| Crystal | Space group | Case | Method | Remark | Result | experiment |
|---|---|---|---|---|---|---|
| rutile germanium oxide | - | Si_Ge-V_Ge associate | hybrid DFT (HSE06) | Si_Ge–v_Ge can rearrange into a lower defect | net spin moment (charge -2) 2 μB; net spin moment (charge -3) 1 μB | - |
| InAl2NP2 | I-4m2, No. 119 | under +1.5% shear between [100] and [001] | DFT-PBEsol | - | lowest optical phonon at the zone centre (negative if imaginary) 78.76 cm⁻¹; mean lattice thermal conductivity at 300 K 12.81 W/(m K); lattice thermal conductivity across the c axis at 300 K 15.92 W/(m K); mean lattice thermal conductivity at 300 K with a single isotope of each element 12.83 W/(m K) | - |
| Ag2AuZn5 | I4/mmm, No. 139 | - | DFT (r2SCAN) | - | colour CIELAB (L*) 87; colour CIELAB (a*) 1; colour CIELAB (b*) 3; colour CIELAB (C*) 3 | - |
| Zr2CuZn | P4/mmm, No. 123 | - | DFT (r2SCAN) | - | nearest neighbours (Zr–Cu) 2.83 Å; nearest neighbours (Zr–Zn) 2.87 Å | - |
| Ti5Ga3(10-10) | P63/mcm, No. 193 | top layer TiGa, then Ti | DFT (r2SCAN) | - | work function 3.96 eV | - |
| Ca in Cu at 550 K | - | - | DFT (r2SCAN) | - | free energy of segregation to grain boundaries -1.34 eV; segregation energy at the deepest site -1.51 eV; volume added per dissolved atom 14.2 Å³ | - |
| PtSeO3 | P21/m | - | r2SCAN+rVV10 | - | elastic constant (C46) 6.4 GPa | - |
| La3Au3Ga | C2/m | - | DFT (r2SCAN) | - | states at Fermi level with spin-orbit coupling 0.84 per eV per atom | - |
| LaAu2GaAl | I-4m2 | - | DFT (r2SCAN) | - | quadrupole coupling size (Ga) 11.9 MHz; highest NQR line (Ga) 5.94 MHz; field gradient Vzz (Al) -1.45 ×10²¹ V/m²; field gradient's asymmetry (Al) 0.00; quadrupole coupling size (Al) 5.15 MHz; highest NQR line (Al) 1.54 MHz | - |
| Hf3SiO8 | I-42m, No. 121 | positive charge carriers (holes) | r2SCAN+SOC | - | Seebeck coefficient at 300 K (doping 1e+18 per cm³) 716 μV/K; Seebeck coefficient at 300 K (doping 1e+19 per cm³) 518 μV/K; Seebeck coefficient at 300 K (doping 1e+20 per cm³) 325 μV/K; Seebeck coefficient at 300 K (doping 1e+21 per cm³) 165 μV/K | - |
| Zr4N5 | C2/m | (31-2) surface | DFT (r2SCAN) | - | surface energy 1.36 J/m2 | - |
| dicalcium ruthenate (Ca2RuO4) | Cmce, No. 64 | external pressure of 8 GPa | DFT-PBEsol | doubtful | reflectance at 589 nm 13.09 %; refractive index at 589 nm 2.132; extinction coefficient at 589 nm 0.043; refractive index at 193 nm 2.362 | - |
| RbZnBe3F9 | P-6c2 | Tb on Zn's site | r2SCAN with HSE06 band edges | - | unpaired electrons outside 4f shells (charge +1) 0.00; unpaired electrons outside 4f shells (charge 0) 1; unpaired electrons outside 4f shells (charge -1) 0.00 | - |
| HfTaGe | I4/mmm, No. 139 | - | hybrid DFT (HSE06) | - | density of states within about 0.4 eV of the Fermi level 0.352 states/eV per atom | - |
| CuFeAlO4 | P21 | - | r2SCAN+U | without LO-TO splitting | highest zone-center phonon frequency 745 cm-1 | - |
| MgMnGe | P4/nmm, No. 129 | - | DFT (r2SCAN) | - | elastic constant (C11) 132 GPa; elastic constant (C12) 25.7 GPa; elastic constant (C13) 37.7 GPa; elastic constant (C33) 144 GPa; elastic constant (C44) 46.7 GPa; elastic constant (C66) 35.7 GPa | - |
| BaCu2Si2O7 | Pnma | - | DFT (r2SCAN) | - | volume 13.0 Å³/atom | volume = 12.99 Å³/atom (diffraction) |
| Sc4PTeSe2 | P2/m, No. 10 | - | DFT (r2SCAN) | - | unscreened plasma energy of free electrons 3.45 eV; least unscreened plasma energy over polarisations 2.57 eV; lowest plasmon 17.86 eV; sunlight absorbed by an opaque piece 57 %; daylight through a 10 nm film 58 %; width of hyperbolic range 0.54 eV | - |
| Ba2SrWO6 | R-3 | O 1s core level | hybrid DFT (HSE06) | - | binding energy from the valence band top 526.12 eV | - |
| CoNi2Pt8 | C2/m | - | DFT (r2SCAN) | - | electrons per atom (filled shells, Co 3d) 7.6; band centre from the Fermi level (filled shells, Co 3d) -2.75 eV; electrons per atom (filled shells, Ni 3d) 8.7; band centre from the Fermi level (filled shells, Ni 3d) -2.15 eV; electrons per atom (filled shells, Pt 5d) 9.0; band centre from the Fermi level (filled shells, Pt 5d) -3.58 eV | - |
| P42/mnm RuO2(100) on I-42d CuInTe2(110) | - | - | r2SCAN+rVV10 with HSE06 band edges | this method failed a lab check: a barrier's change between two metals on one substrate | electron barrier 0.64 eV; hole barrier 0.20 eV | - |
| MgSiSb2 | Cm, No. 8 | - | DFT-PBEsol | - | volume 29.9 Å³/atom | - |
| LiNd2OsO6 | P21/c, No. 14 | - | DFT (r2SCAN) | - | Curie Weiss temperature without 4f moments -119 K | - |
| LaOI on PbFI | - | - | r2SCAN+rVV10 with HSE06 band edges | this method failed a lab check: barrier for holes | hole barrier from the lower sheet into the upper 0.0193 eV | - |